* BaPtGe3 (I4mm): linear response in PBEsol electron-phonon coupling λ 0.35
* NH4B5O8·4H2O (I-4): r2SCAN+rVV10 density 1.32 g/cm³, energy above competing phases 64 meV/atom, cohesive energy 4.87 eV/atom [experiment: NH4B5O8(H2O)4 (orthorhombic, Aea2): density 1.58 g/cm³]
* CdZr₂Te (No. 225): r2SCAN+rVV10 density 8.05 g/cm³, energy above competing phases 360 meV/atom, cohesive energy 4.21 eV/atom, states at Fermi level 0.92 per eV per atom
* samarium manganite (No. 62): r2SCAN+U (remark: 4f moments left out) net magnetic moment 0.80 μB per atom
* Pt₂Ta (No. 139): PBEsol, harmonic lowest optical phonon at Γ (negative if imaginary) by PBEsol 113 cm⁻¹, highest phonon at Γ without the LO shift by PBEsol 179 cm⁻¹, lowest phonon among the waves that double the cell (negative if imaginary) by PBEsol -43 cm⁻¹, most imaginary phonon (negative, or 0 if there is none) by PBEsol -43 cm⁻¹, top of the phonon spectrum by PBEsol 189 cm⁻¹
* (010) NbW surface (No. 65), 13.7 Å film: PBE work function 4.58 eV
* BiPb₃O₄I (No. 63): HSE06+D3 formation energy -1.09 eV per atom
* CsCl-type strontia: PBE density 5.59 g/cm³, energy above competing phases 413 meV/atom, cohesive energy 4.67 eV/atom [experiment: SrO (Fm-3m): cohesive energy 240 kcal/mol; SrO (rock salt, Fm-3m): density 4.99 g/cm³ (300 K, X-ray density)]
* Pt2InPb2 (P63/mmc): r2SCAN density 13.07 g/cm³, cohesive energy 4.23 eV/atom, states at Fermi level 0.34 per eV per atom
* lead niobate (No. 162): PBEsol hole mass (harmonic mean over directions) 0.650 m_e, shear modulus (Hill average) 43.02 GPa, Young's modulus (Hill average) 113.2 GPa, elastic constant C11 232.1 GPa, elastic constant C12 125.7 GPa [experiment: PbNb2O6 (phase not stated): Young's modulus 40 GPa (ceramic)]
* LaSb2AlO6 (R3), at 7.5 GPa: HSE06@PBE calculated smallest direct gap 3.721 eV
* ReO3-type tungstic oxide, -2% uniaxial strain along [110]: PBE calculated band gap 0.56 eV [experiment: unstrained WO3 (P21/c): band gap 2.7 eV (indirect)]
* Sn₃S₅Se (No. 156): LDA calculated band gap 0.64 eV
* Tl2MgF4 (I4/mmm): PBE volume 17.4 Å³ per atom
* SnCa₃Se₄ (No. 123): r2SCAN+rVV10 lowest optical vibration at Γ 37 cm⁻¹, highest vibration at Γ, with the longitudinal shift 252 cm⁻¹
* SrNaSCl (No. 123): HSE06 calculated band gap 4.04 eV
* Ti₄CCl₄ (No. 10): r2SCAN+D4 net magnetic moment 0.00 μB per atom
* MgNaAs (No. 129): PBEsol (remark: doubtful) hole mass (harmonic mean over directions) 0.254 m_e
* cubic boron monoarsenide, +1.6% uniaxial strain along [001]: GW (G0W0 from PBE) calculated smallest direct gap 4.000 eV [experiment: unstrained BAs (F-43m): smallest direct gap 4.12 eV (298 K, ellipsometry)]
* SnAgCs₂Cl₅ (No. 46): DD-r2SCANH with spin-orbit coupling calculated band gap 4.64 eV
* α-lithium gallium oxide (No. 166): r2SCAN net magnetic moment 0.00 μB per atom
* TiHfC (No. 160): PBEsol lowest optical phonon at the zone centre (negative if imaginary) 212.7 cm⁻¹, resistivity from phonons at 300 K (in the basal plane) 21.86 μΩ cm, resistivity from phonons at 300 K (along c) 39.38 μΩ cm, electron-phonon coupling constant λ 0.349, electrons' mean free path at 300 K 5.737 nm
* bismuth manganese trioxide (No. 161): r2SCAN largest atomic moment 3.42 μB, magnetisation 0.76 T, size of the spin polarisation at Fermi level 100 % [experiment: BiMnO3 (monoclinic perovskite, C2): ordered moment 3.2 μB (for Mn, 20 K, neutron powder diffraction); BiMnO3 (phase not stated): saturation moment per atom 0.72 μB (polycrystal, bulk)]
* HfSeTe, sheet, two layers, parallel, Te over Te: PBE density of states within about 0.2 eV of the Fermi level 0.202 states/eV per atom
* SrHgO2 (C2/c): HSE06 calculated least direct gap 4.17 eV
* HgZnSSe (R3m): PBE bulk modulus 52 GPa
* AlBaO₂I (No. 20): HSE06 calculated least direct gap 4.57 eV
* GeSb₂Se₂Te₂ (No. 160), nanosheet, 1 layer: LDA cleavage energy 0.45 J/m²
* CoRu (Cmcm): PBEsol lattice constant a 2.557 Å, lattice constant b 9.335 Å, lattice constant c 3.915 Å, density 11.38 g/cm³, mean distance to the nearest neighbour 2.392 Å, shortest distance between two atoms 2.324 Å
* 12R-NbMn₃Ba₄O₁₂: r2SCAN density 6.37 g/cm³
* AlGa₂N₃ (No. 156): PBEsol calculated band gap 2.28 eV [experiment: AlGa2N3 (alloy, P63mc): band gap 4.09 eV (film, photoluminescence peak)]
* BaSr(CO3)2 (R3m): r2SCAN+rVV10 net magnetic moment 0.00 μB per atom